DFT results

crystal, symmetry, case, observed, method, remark, result
MgSn2Br6, C2/m, -, -, r2SCAN+rVV10, -, Bader volume averaged over Mg sites 6.1 Å3; Bader volume averaged over Sn sites 23.5 Å3; Bader volume averaged over Br sites 35.2 Å3
LaMg2Ga2, P4/mmm, -, -, r²SCAN, -, average Bader charge of La 1.40 e; average Bader charge of Mg 1.29 e; average Bader charge of Ga -1.98 e
FePd3Pt2, Cmmm, -, -, r²SCAN, -, EFG V_zz (Fe) 2.10 ×10²¹ V/m²; EFG asymmetry (Fe) 0.97
Y2Pt3Pd3, Pmmm, +1% biaxial strain in the (001) plane, -, GGA-PBEsol, -, N(E) within ~0.2 eV of E_F 0.734 states/eV per atom; energy relative to the unstrained structure 1.874 meV atom⁻¹; direction-averaged in-plane stress σ_ip (positive for tension) 1.909 GPa
MnRhAgSn, F-43m, -, -, BLYP, -, net magnetic moment μ 1.01 μ_B/atom
Sc3InAl, Cmcm, -, -, r²SCAN, -, D(E_F) 0.68 per eV per atom
NaAgCeCl6, P-31c, -, -, r2SCAN+rVV10, -, "hole eff. mass (ab plane) 15 m_e; m*_h,∥c 28 m_e"
Sb2S3 (antimony trisulfide), P-1, "(010) facet, top layer S, then S and Sb", -, r2SCAN+rVV10, -, surface energy σ 0.30 J/m^2
BiSbAs2, Pm, -, -, r2SCAN+rVV10, "metallic, and in good metals electrons carry most of the heat", Pugh ratio (K/G) 1.70; speed of longitudinal sound waves 3.27 km/s; shear sound velocity 1.88 km/s; average sound velocity 2.08 km/s; Debye temperature 207 K; amorphous limit of the lattice thermal conductivity 0.43 W/(m K)
Cs5IrO6, C2/m, -, -, r²SCAN, -, worst-axis resistivity scaling figure of merit ρ_0 × λ 304 ×10⁻¹⁶ Ω m²; degree of spin polarization of the current 100 %
MnGaSi, P4/mmm, -, -, r²SCAN, -, D_calc 6.08 g cm⁻³; signed distance to the hull of all other phases (positive above) 74 meV atom⁻¹; cohesive energy 3.73 eV per atom; DOS at the Fermi level 0.35 per eV per atom
B19 CdAu, Pmma, -, volume = 18.27 Å³/atom (diffraction), r²SCAN, -, volume 18.8 Å³ per atom
ScNi6Sn6, P6/mmm, -, -, r²SCAN, -, per-atom electron population of the occupied Sc(3d) states 2.0; occupied Sc 3d band center relative to the Fermi level -2.21 eV; per-atom electron population of the occupied Ni(3d) states 9.0; occupied Ni 3d band center relative to the Fermi level -1.96 eV; per-atom electron population of the occupied Sn(5s) states 1.4; occupied Sn 5s band center relative to the Fermi level -8.01 eV
Sc6As2S, C2/m, -, -, r²SCAN, -, magnitude of the S quadrupole coupling constant 2.92 MHz; position of the highest-frequency peak in the sulfur NQR spectrum 1.51 MHz
HgTaI6, C2/m, -, -, r2SCAN+rVV10, -, E_hull 55 meV atom⁻¹; cohesive energy 2.64 eV per atom; D_calc 6.16 g cm⁻³; DFT+SOC formation energy -0.404 eV per atom
CuBeGaSe3, Cc, -, -, r2SCAN+rVV10, -, volume 19.9 Å³ per atom
VAlGe, Fdd2, -, -, r²SCAN, -, volume 14.5 Å³ per atom
BiInAl2S6, C2/c, -, -, r²SCAN, -, Fröhlich polaron constant α of conduction electrons 1.70; polaron binding energy for electrons 57 meV; polaron mass for electrons 1.1 m_e; hole Fröhlich coupling constant 2.06; polaronic binding energy of a hole 69 meV; hole-polaron mass m_pol 1.8 m_e
Na2CdSnS4, C2, -, -, PBE0, -, enthalpy of formation -0.91 eV per atom
SbS, I4_1/a, -, -, r2SCAN+rVV10, -, D_calc 3.53 g cm⁻³; cohesive energy 3.14 eV per atom
Zr2TiTaS8, P-3m1, using the Zr2TiVS8 cell parameters, -, rev-vdW-DF2, -, computed band gap 0.00 eV
Ir3Ni, P-6m2, "(11-20) facet, film thickness 6.7 Å", -, HSE, -, N(E) within ~0.2 eV of E_F 0.908 states/eV per atom
anatase TiO2, I41/amd, "interstitial Au, in the growth that favours it most", -, r2SCAN with HSE06 band edges, further charges may be stable, "defect formation energy ΔH_D,q (q = +3, E_F = E_V) -3.38 eV"
LaTiIr2Al, I-4m2, -, -, r²SCAN, -, interband imaginary permittivity ε″ at 3 eV 18; interband imaginary permittivity ε″ at 5 eV 9.1